Simulation summary

[r²SCAN+rVV10] Zr₅Ge₃(101̄0) (P6₃/mcm)/SrTe(100) (Fm3̄m) junction (remark: this method failed a lab check: work of separation): W_sep = 1.33 J m-2
[r²SCAN+SOC] CoGa₆Ir₅ (space group #65): magnetic polarization J (spin only) = 0.07 T
[r²SCAN] Al₂CuFePt₂Ti₂ (space group #115): unsigned quadrupole coupling constant (QCC) of Al = 1.73 MHz, highest Al NQR frequency = 0.462 MHz
[r²SCAN] barium nitridoborate (space group #19): nearest-neighbour B–N distance = 1.34 Å, nearest-neighbour Ba–N distance = 2.72 Å
[the Bethe-Salpeter equation for an X-ray absorption spectrum (on r²SCAN's bands)] CaCl₂O₂Pb₂ (space group #12): BSE-calculated cross-section σ at the first peak of the chlorine K-edge NEXAFS spectrum = 0.14 Mb
[r²SCAN] Br₄Cl₂GeRb₂ (space group #12) (remark: doubtful): static dielectric constant ε0 = 6.6
[DFT-LDA] anhydrite (calcium sulfate) (space group #63), -1.6% uniaxial strain parallel to [100]: average volume per atom = 12.1 Å^3/atom [experiment: unstrained CaSO4 (Cmcm): volume 12.63 Å³/atom (diffraction)]
[r²SCAN] MgZrTeO6 (space group P-31c): G = 59.8 GPa, Young's modulus of elasticity = 154 GPa, Poisson's ratio ν = 0.29, calculated density = 5.22 g/cm³, bulk modulus under hydrostatic loading = 112 GPa, universal elastic anisotropy (AU) = 0.66
[r²SCAN+U] kieserite-type MnSeO₄·H₂O: Neel temperature = 19 K, T_MFA = 28 K, Weiss constant θ = -31 K, magnon bandwidth W = 3.0 meV, maximum magnon velocity = 1.6 km/s, magnon velocity (minimum) = 1.1 km/s
[HSE] In₂SeTe₂ (space group #109): electronic contribution to the dielectric constant = 5.81, refr. index = 2.41, birefringence = 0.077, reflectance R (hν < Eg) = 0.171, clamped-ion polarisability = 29.4 Å³ per formula unit
[r²SCAN] InPt₂SnSr (space group #11): bare intraband plasma frequency ħω_p = 4.24 eV, lowest bare plasma energy over all polarisations = 3.44 eV, energy of the lowest-lying plasmon = 11.92 eV, plasmonic FOM (−Re ε/Im ε) at 633 nm = 0.70, solar absorptance of an opaque sample = 35 %, daylight transmission at 10 nm thickness = 33 %
[r²SCAN] Au₃PSr₂ (space group #69): ΔHf = -0.88 eV/atom